r2SCAN gives Hf2La3O4N3 (space group Imm2, No. 44) an electric field gradient Vzz at Hf of 21.4 ×10²¹ V/m², an EFG asymmetry parameter η at the Hf site of 0.81, an absolute value of eQV_zz/h at the hafnium nucleus of 1747 MHz and a highest pure quadrupole resonance frequency of hafnium of 348 MHz.
r2SCAN predicts that CdRh4Gd (space group F-43m, No. 216) has an electric field gradient Vzz at Gd of 0.00 ×10²¹ V/m², an electric field gradient Vzz at Rh of -0.73 ×10²¹ V/m², an EFG asymmetry parameter η at the Rh site of 0.00 and an electric field gradient Vzz at Cd of 0.00 ×10²¹ V/m².
rVV10 predicts that C2H4O2SSe (space group Pc, No. 7) (at 4.5 GPa) has a volume of 9.9 Å³/atom. Experimentally, C2H4O2SSe (Pc) at ambient pressure has a volume of 11.87 Å³/atom (173 K, diffraction).
r2SCAN+U+rVV10 gives MnZnCl6 (space group P-31m, No. 162) an E_above_hull of 70 meV/atom and a mass density of 2.94 g/cm^3.
r2SCAN predicts that Al3Pt2Y (space group C2/m, No. 12) has a mean Y Bader volume of 15.6 Å³, a mean Pt Bader volume of 34.5 Å³ and a mean Al Bader volume of 7.7 Å³.
r2SCAN+rVV10 gives C18H10N2O2S2 (space group Cc) a density-of-states mass of conduction electrons of 9.2 mₑ, an effective density of states in the conduction band at 300 K of 7e+20 cm^-3, an energy separation between the two lowest conduction bands of 0.00 eV, a mh* of 9.6 mₑ, a DOS effective mass m*_DOS (holes) of 8.7 mₑ and an effective density of states in the valence band at 300 K of 6.4e+20 cm^-3.
WC predicts that Nb3Mo (space group P4/mmm) has a N(E) within ~0.4 eV of EF of 1.140 states/eV per atom.
PBEsol predicts that Mo3Co3Ni2 (space group Pmm2) has a ΔEf of 0.12 eV/atom.